MgMn6In4Ge2 [Amm2] | r²SCAN | maximum local magnetic moment: 3.51 μ_B | magnetisation μ_0M: 0.00 T | absolute spin polarisation at the Fermi level: 0.0 % | ferromagnetic stabilization energy relative to the lowest competing magnetic order: -55 meV per magnetic atom
antifluorite dimagnesium stannide [No. 225] | GGA-PBEsol | unit-cell parameter a: 6.743 Å | density: 3.625 g/cc | average nearest-neighbor distance: 2.920 Å | average distance from Sn to its 8 nearest neighbors: 2.920 Å; vs lab value: a = 6.76 Å (cF12), density 3.53 g/cm³ (antifluorite)
AgAl3 [P-3m1] | SevenNet-0 (machine-learned potential) | volume per atom: 16.7 A^3/atom
sodium yttrium sulfide [No. 166], under 1 GPa | PET-OMAD-S (machine-learned potential) | bulk elastic modulus: 55 GPa
scandium boride (Sc2B) [No. 62] | r²SCAN | volume per atom: 18.9 A^3/atom
zinc-blende cadmium(II) selenide, +1% (001) biaxial strain | RPBE | electron effective mass m*: 0.06 m_e; vs lab value: CdSe (F-43m): electron mass 0.119 m_e (film, doped, 10.5 nm, 4.2 K, cyclotron resonance)
indium scandium aluminum nitride (InScAl2N4) [No. 166] | PET-MAD-S 1.6 (machine-learned potential) | bulk elastic modulus: 226 GPa
Sr2IrNbO6 [R32] | r²SCAN | ΔE_f: -2.58 eV per atom
La6Li5O6I13 [No. 8] | HSE | computed VBM–CBM gap: 2.36 eV
orthorhombic ZnSb [Pbca] | r²SCAN | volume per atom: 24.4 A^3/atom; vs lab value: volume 24.41 Å³/atom (diffraction)
zinc-blende ZnS [No. 216] | HSE | computed lowest direct bandgap: 3.493 eV; vs lab value: band gap 3.7 eV (zincblende, 300 K)
osmium(IV) oxide [No. 136], +2% (001) biaxial strain | r²SCAN | frequency of the lowest Γ-point optical mode (negative values denote imaginary frequencies): 158.7 cm-1
Ta-W-Nb-Ru compound TaWNbRu [No. 216] | r²SCAN | Debye temperature from elastic wave velocities: 378.7 K
B2 AlIr [No. 221], -1% (001) biaxial strain | PET-OMat-S (machine-learned potential) | strain-induced change in total energy: 2.347 meV/atom | average of the two in-plane principal stresses (tension taken as positive): -2.620 GPa
Cu-Tl-In-Ga compound Cu3Tl2In2Ga8 [No. 139] | GGA-PBEsol | computed VBM–CBM gap: 0.00 eV
L12 scandium trialuminide | GGA-PBEsol | highest zone-center phonon frequency of the computed cell: 345.3 cm-1 | isotropic Poisson ratio (VRH): 0.178 | longitudinal wave velocity of the polycrystalline aggregate: 7.890 km s⁻¹ | S-wave velocity of the polycrystalline material: 4.939 km s⁻¹ | Debye temperature from elastic wave velocities: 631.0 K; vs lab value: Poisson's ratio 0.22 (L1_2, 298 K)
In2Sc4TeO12 [No. 1] | r²SCAN | E_compound − E_competing phases: 17 meV/atom
lanthanum aluminum hydride (LaAlH6) [No. 166], Be at the Al position | the study of a defect (r2SCAN, against HSE06's band edges) | mid-gap defect formation energy in the most favourable chemical-potential limit: 0.89 eV
molybdenum boride (Mo3B) [No. 63] | r²SCAN | ΔE_f: -0.18 eV per atom
Fe2As [P21/c] | r²SCAN | density: 7.45 g/cc | E_compound − E_competing phases: 130 meV/atom | energy of cohesion: 4.01 eV per atom | N(E_F): 0.22 per eV per atom
lithium hydride [No. 194], temperature: 600, bands: hse06, carriers: holes, doping: 20 | phonons at Γ and the response to a field (r2SCAN) | ε_s (AMSET input): 12.4 | effective polar phonon frequency in energy units: 138 meV
alpha-calcium orthosilicate [No. 164] | r²SCAN | volume per atom: 13.9 A^3/atom; vs lab value: Ca2SiO4 (P21/c): volume 12.37 Å³/atom (diffraction)
osbornite (titanium(III) nitride), +2.4% [001] uniaxial strain | MACE-MPA-0 (machine-learned potential) | strain-induced change in total energy: 7.977 meV/atom | uniaxial tensile stress (negative in compression): 10.70 GPa
ZrOsAs [P-62m] | r²SCAN | density: 11.93 g/cc | E_compound − E_competing phases: 171 meV/atom | energy of cohesion: 6.28 eV per atom | N(E_F): 0.70 per eV per atom
La-Cu-Cd compound La5CuCd4 [No. 123] | r²SCAN | volume per atom: 29.0 A^3/atom
Nb-W-Mo compound NbWMo2 [No. 65] | PET-OMAD-S (machine-learned potential) | volume per atom: 15.9 A^3/atom
Y-Ir-Ga compound YIrGa [No. 62] | r²SCAN | G: 34 GPa | elastic modulus: 95 GPa
MgBe2As2 [P-3m1] | r²SCAN | clamped-ion dielectric permittivity ε(∞): 9.39 | lowest optical phonon frequency at Γ: 104 cm-1 | maximum zone-center phonon frequency with LO-TO splitting: 506 cm-1
BaAuBi [P63/mmc] | r²SCAN | ΔE_f: -0.93 eV per atom
cubic BAs [F-43m], -1.5% biaxial strain in the (001) plane | GGA-PBEsol (remark: without LO-TO splitting) | ω_max(Γ): 707 cm-1; vs lab value: unstrained BAs (zinc blende, F-43m): highest zone-centre phonon 698 cm⁻¹ (single crystal, 294 K, Raman spectroscopy)
Mg-Pt-Zn compound Mg2PtZn [No. 225] | r²SCAN | computed VBM–CBM gap: 0.00 eV
magnesium zinc oxide (MgZn2O3) [No. 119], +4.5% [001] uniaxial strain | PBEsol on HSE06 bands with spin–orbit coupling | direction-averaged μ_e at 300 K: 210.6 cm²/Vs | electron mobility along the stress direction at 300 K: 213.6 cm²/Vs | mean electron mobility transverse to the applied stress at 300 K: 209.1 cm²/Vs